Computed values

| Formula | Symmetry | Case | Method | Remark | Result | experiment |
|---|---|---|---|---|---|---|
| β-tin | - | - | r2SCAN meta-GGA | - | net magnetization 0.00 μ_B/atom | - |
| Al₂YLa | Amm2, #38 | same cell size and shape as LaYGa₂ | LAK | - | density of states within about 0.2 eV of the Fermi energy 0.691 states/eV per atom; mean Fermi velocity ⟨vF⟩ 2.526 10⁵ m/s | - |
| palmierite-type Nb₂Ba₃O₈ | R3̄m, #166 | bromine-for-oxygen substitution (BrO) (2-fold site), 1 out of 16 | r2SCAN+D3(BJ)-ATM | - | M_tot per cell 1 Bohr magnetons; largest single-site spin moment (m_max) 0.411 Bohr magnetons | - |
| La₃SbSe₃ | R3c, #161 | - | r2SCAN meta-GGA | - | net magnetization 0.00 μ_B/atom | - |
| Pt₂Ni₃ | P2₁/m, #11 | - | r2SCAN meta-GGA | - | net spin moment μS from a spin-orbit calculation 2.91 μB per formula unit | - |
| K₂Np₃O₁₄Se₂ | P1̄, #2 | - | r2SCAN+U | - | potassium electric field gradient (Vzz) 0.55 ×10²¹ V/m²; K-site field-gradient asymmetry parameter 0.73; K quadrupolar coupling constant CQ (absolute value) 0.795 MHz; frequency of the uppermost K NQR line 0.431 MHz; selenium electric field gradient (Vzz) -35.3 ×10²¹ V/m²; Se-site field-gradient asymmetry parameter 0.11 | - |
| BiMnS2Br | C2/m | - | r2SCAN meta-GGA | - | computed VBM–CBM gap 1.78 eV | - |
| Gd₂CuS₂O₁₄Te₂ | P1̄, #2 | (001)-oriented surface, Gd-terminated, with O beneath, from the bulk band edges | r2SCAN meta-GGA | - | conduction band minimum below the vacuum level 4.79 eV | - |
| pyrite-type palladium diselenide | - | (100)-oriented surface | r2SCAN meta-GGA | - | energy of oxygen adsorption with the regularized-restored SCAN (r²SCAN) functional 2.062 eV; OOH adsorption energy using the regularized-restored SCAN (r²SCAN) functional 4.40 eV; r2SCAN adsorption energy of O relative to that of OOH -2.34 eV | - |
| BaSi₇N₁₀ | Pc, #7 | barium vacancy (VBa), Δμ at the growth limit of lowest defect ΔHf | r2SCAN with HSE06 band edges | further charges may be stable | formation energy for EF in the middle of the band gap 2.81 eV | - |
| Cs2Pb2(CO3)3 | I213 | - | r2SCAN meta-GGA | - | first-neighbor distance r(C–O) 1.28 Å; first-neighbor distance r(Pb–O) 2.52 Å; first-neighbor distance r(Cs–O) 3.05 Å | - |
| BiSnPt₂Sr | P2₁/m, #11 | - | r2SCAN+rVV10 | - | DOS at the Fermi level (SOC included) 0.44 per eV per atom | - |
| 49.4ZrO₂-23.5La₂O₃-18.5BaO-8.6GeO₂ glass (mol%) | - | - | r2SCAN+rVV10 | a learned potential made the glass | high-frequency dielectric constant ε∞ 4.04; εs 20.2 | - |
| iridium monoboride (IrB) | P6̄m2, #187 | (112̄0)-oriented surface, 10.6 Å thick | r2SCAN meta-GGA | - | work function Φ 5.40 eV | - |
| cubic TbHg (110) on tetragonal InGaSb₂ (100) [zincblende (110)] | - | - | r2SCAN+rVV10 | - | d_min (film–substrate) 2.85 Å; interfacial dipole shift -0.49 eV | - |
| TiMg₆O₈ | Fm3̄m, #225 | aluminum-for-titanium substitution (AlTi) | r2SCAN with HSE06 band edges | further charges may be stable | photoluminescence linewidth at 300 K for recombination of a conduction-band electron with the defect in charge state 0 0.78 eV | - |
| Ba3AuP | P21/m | - | r2SCAN+rVV10 | - | free-carrier plasma energy without interband screening 1.55 eV; lowest principal unscreened plasma frequency 1.36 eV; first (lowest) plasmon energy 8.42 eV; solar absorptance of an opaque sample 67 %; visible transmittance T_vis at a film thickness of 10 nm 51 %; hyperbolic window width 0.00 eV | - |
| rucklidgeite (Bi₂PbTe₄) | - | holes | HSE06+SOC | - | maximum power factor per unit relaxation time (PF/τ) at 300 K 18 ×10¹⁰ W/(m K² s); maximum power factor per unit relaxation time (PF/τ) at 600 K 37 ×10¹⁰ W/(m K² s) | - |
| L12 SnPt₃ | Pm3̄m, #221 | - | HSE06 hybrid DFT | - | density of states within about 0.2 eV of the Fermi energy 0.219 states/eV per atom; mean Fermi velocity ⟨vF⟩ 3.881 10⁵ m/s | - |
| V₃SnO₈ | Cm, #8 | - | r2SCAN+U | - | average Bader volume of Sn 9.9 Å³; average Bader volume of V 7.3 Å³; average Bader volume of O 14.0 Å³ | - |
| CaFe₃Si₂O₉H | P2₁/c, #14 | - | r2SCAN+U | - | formation energy from the elements -2.41 eV/atom | - |
| CoPtAs | F-43m | - | WC | - | cell volume per atom 14.9 A^3/atom | - |
| ZnCd₂S₃ | Cmc2₁, #36 | - | HSE06 hybrid DFT | - | computed VBM–CBM gap 2.50 eV | - |
| shortite Na₂Ca₂C₃O₉ | - | - | r2SCAN meta-GGA | - | linear pressure coefficient of Eg 53.6 meV/GPa; computed dE_g/d ln V -3.56 eV; computed volume deformation potential of the minimum direct band gap -3.56 eV; bulk modulus 66.4 GPa | bulk modulus 56.6 GPa (single crystal, single-crystal X-ray diffraction to 14 GPa) |